First-principles data

r2SCAN+rVV10 run on manganese phosphorus triselenide (C2/m) (remark: without LO-TO splitting) finished: highest optical phonon frequency at Γ = 486 cm-1; vs lab value: MnPSe3 (rhombohedral layered, paramagnetic, R-3): highest zone-centre phonon 506 cm⁻¹ (90 K, Raman spectroscopy)
PBEsol run on SrBi₂ZrO₆ (R3) (remark: without LO-TO splitting) finished: highest optical phonon frequency at Γ = 604 cm-1
r2SCAN+rVV10 run on Tl₄SnTe₃ (I4/mcm) (remark: has imaginary modes; without LO-TO splitting) finished: highest optical phonon frequency at Γ = 105 cm-1
PBEsol run on Ag₂ZnTiS₃Te (Cm) (remark: without LO-TO splitting) finished: highest optical phonon frequency at Γ = 397 cm-1
MACE-MPA-0 (machine-learned potential) run on TaWAs₂ (Imm2) (remark: without LO-TO splitting) finished: highest optical phonon frequency at Γ = 228 cm-1
LDA run on Ga₂Al₃P₄As (Imm2) (remark: without LO-TO splitting) finished: highest optical phonon frequency at Γ = 466 cm-1
HSE06 run on SrAg₂Al₃ (P6/mmm) (remark: without LO-TO splitting) finished: highest optical phonon frequency at Γ = 341 cm-1
PET-OMat-S (machine-learned potential) run on YSc₂InN₄ (Pmmm) (remark: without LO-TO splitting) finished: highest optical phonon frequency at Γ = 589 cm-1
PBEsol run on MgLaIrSi₂ (I4̄m2) (remark: without LO-TO splitting) finished: highest optical phonon frequency at Γ = 390 cm-1
r²SCAN run on Ta5Fe (P4/mmm), -2.4% biaxial strain in the (100) plane (remark: without LO-TO splitting) finished: highest optical phonon frequency at Γ = 238 cm-1
PET-OMat-S (machine-learned potential) run on La2Ag3NiAl2 (P3m1) (remark: without LO-TO splitting) finished: highest optical phonon frequency at Γ = 259 cm-1
r²SCAN run on SnGe₂N₄ (Imma), +0.5% equibiaxial strain in (010) (remark: without LO-TO splitting) finished: highest optical phonon frequency at Γ = 790 cm-1
rev-vdW-DF2 run on hexagonal palladium monotelluride, +1% equibiaxial strain in (0001) (remark: without LO-TO splitting) finished: highest optical phonon frequency at Γ = 171 cm-1
GFN1-xTB (tight binding) run on ruthenium (R3̄m) (remark: without LO-TO splitting) finished: highest optical phonon frequency at Γ = 208 cm-1
HSE06 run on V₂MoCr (Fm3̄m), uniaxial [110] strain of +1.5%, laterally clamped (remark: without LO-TO splitting) finished: highest optical phonon frequency at Γ = 317 cm-1
r2SCAN+rVV10 run on guanidinium tribromocadmate (C2/c) (remark: without LO-TO splitting) finished: highest optical phonon frequency at Γ = 3643 cm-1
r²SCAN run on MgCdSSe (P3m1), +1% biaxial strain in the (0001) plane (remark: without LO-TO splitting) finished: highest optical phonon frequency at Γ = 329 cm-1
HSE12s run on ordered Ba₀.₅Sr₀.₅F (R3̄m), +1.5% equibiaxial strain in (0001) (remark: without LO-TO splitting) finished: highest optical phonon frequency at Γ = 281 cm-1
r²SCAN run on W2IrPt (P4/mmm) (remark: without LO-TO splitting) finished: highest optical phonon frequency at Γ = 186 cm-1
SevenNet-l3i5 (machine-learned potential) run on ScTiCu₂ (Pmma) (remark: doubtful; without LO-TO splitting) finished: highest optical phonon frequency at Γ = 249 cm-1
r²SCAN run on paratellurite (tellurium dioxide) (remark: without LO-TO splitting) finished: highest optical phonon frequency at Γ = 779 cm-1; vs lab value: highest zone-centre phonon 786 cm⁻¹ (at 85 K, by Raman scattering, on a single crystal)
PBEsol run on PbBiO₂Cl (Cmcm) (remark: without LO-TO splitting) finished: highest optical phonon frequency at Γ = 526 cm-1
PET-MAD-S 1.6 (machine-learned potential) run on BaMg₂Si₂O₇ (C2/c), +3% equibiaxial strain in (001) (remark: without LO-TO splitting) finished: highest optical phonon frequency at Γ = 1022 cm-1
r²SCAN run on HgZnO2 (R3m) (remark: without LO-TO splitting) finished: highest optical phonon frequency at Γ = 589 cm-1